First-principles data

Crystal & Symmetry & Case & lab value & Method & Remark & Result \\
\hline
orthorhombic Sc2Fe2Al & Immm & - & - & r2SCAN meta-GGA & - & incompressibility 84 GPa \\
rhombohedral Bi3InS6 & R3m & - & - & HSE06 hybrid DFT & - & high-frequency relative permittivity 9.99; index of refraction (n) 3.16; optical birefringence 0.723; sub-bandgap reflectance 0.270; electronic polarizability volume 45.1 Å³ per formula unit \\
Cs3GeSe3 & C2/c & - & - & r²SCAN+rVV10 & - & effective mass of conduction electrons along a direction inclined 10° to the reciprocal lattice vector a* 0.59 m0; electron effective mass along the b axis 1.0 m0; effective mass of electrons at an angle of 10° to the crystallographic c axis 1.3 m0 \\
Pnma Ni3B(001) on Pmc21 AlGaN2(010) [wurtzite (10-10)] & - & - & - & r²SCAN+rVV10 & this method failed a lab check: work of separation & work of separation 3.53 J/m^2 \\
ZrMo3S7Te & P3m1 & neutral Mo vacancy (site 3 of 3), 36-atom cell & - & DFT-LDA & - & density of states within about 0.4 eV of the Fermi energy 0.340 states/eV per atom \\
orthorhombic C6H4Cl2N2NiS & Pmma & - & - & r²SCAN+rVV10 & - & electric field gradient (EFG) V_zz at nickel nuclei -3.37 ×10²¹ V/m²; (V_xx − V_yy)/V_zz at the Ni site 0.06; magnitude of the Ni quadrupole coupling constant 13.2 MHz; Ni NQR frequency ν_NQR (highest line) 6.60 MHz; electric field gradient (EFG) V_zz at nitrogen nuclei -4.92 ×10²¹ V/m²; (V_xx − V_yy)/V_zz at the N site 0.79 \\
monoclinic Ag2CdSiTe3S & Cm & - & - & r²SCAN+rVV10 & - & gravimetric heat capacity at constant volume (298 K) 0.244 J/g·K \\
monoclinic PZT 50/50 & Cm & - & - & r2SCAN meta-GGA & signs depend on the cell's orientation & r53^ion 24.0 pm/V; r33^ion -11.7 pm/V; r11^ion 8.75 pm/V; r23^ion -7.56 pm/V; r13^ion 5.16 pm/V; r31^ion 3.58 pm/V \\
rhombohedral InSnSb & R3m & - & - & r²SCAN+rVV10 & - & average QTAIM charge of In 0.31 e; average QTAIM charge of Sn 0.19 e; average QTAIM charge of Sb -0.50 e \\
SrZr0.25Hf0.75O3/BiSc0.75In0.25O3 on SrZr0.25Hf0.75O3(001) & - & - & - & a dielectric-dependent hybrid + SOC & - & valence band offset E_v(SrZr0.25Hf0.75O3) − E_v(BiSc0.75In0.25O3) -1.170 eV; calculated band gap of SrZr0.25Hf0.75O3 6.275 eV; calculated band gap of BiSc0.75In0.25O3 3.457 eV \\
monoclinic Cu2CdSiSe3S & Cm & - & - & r2SCAN meta-GGA & - & phonon free energy at 50 K 32 meV/atom; phonon free energy at 100 K 27 meV/atom; phonon free energy at 200 K 6 meV/atom; phonon free energy at 298 K -25 meV/atom; phonon free energy at 600 K -164 meV/atom; phonon free energy at 1000 K -407 meV/atom \\
monoclinic Li3LaNp2S6 & C2/m & - & - & r²SCAN shifted to the HSE06 gap & - & long-wavelength refractive index 2.54; high-frequency relative permittivity 6.44; real refractive index (589 nm) 3.04; static electronic birefringence 0.394; birefringence value (Δn) at λ = 589 nm 0.839; threshold energy for direct absorption of 1 per micrometer 1.82 eV \\
calcite-type indium borate & - & vanadium substitutional on In & - & the study of a defect (r²SCAN, against HSE06's band edges) & - & defect formation energy (DFE) with E_F at the center of the band gap, under defect-favoring growth conditions 0.22 eV \\
tetragonal EuNiGe3 & I4mm & - & bulk modulus 79 GPa (high-pressure XRD) & r2SCAN meta-GGA & - & modulus of rigidity 47.5 GPa; Young modulus 121 GPa; transverse contraction ratio 0.28; density 7.75 g cm⁻³; hydrostatic bulk modulus 90.3 GPa; universal anisotropy index A^U 0.03 \\
rock-salt palladium hydride & - & - & a = 4.02 Å (diffraction) & HSE06+D3 & - & a-axis length 4.029 Å \\
cubic MgScIrPt & F-43m & - & - & r2SCAN meta-GGA & - & a-axis length 6.353 Å; density 11.83 g cm⁻³; mean nearest-neighbour distance 2.751 Å \\